According to r2SCAN+rVV10, B2S3 (P21/c) has a volume of 19.7 Å³ per atom. Measurements on B2S3 (P21/c) find a volume of 20.04 Å³/atom (diffraction).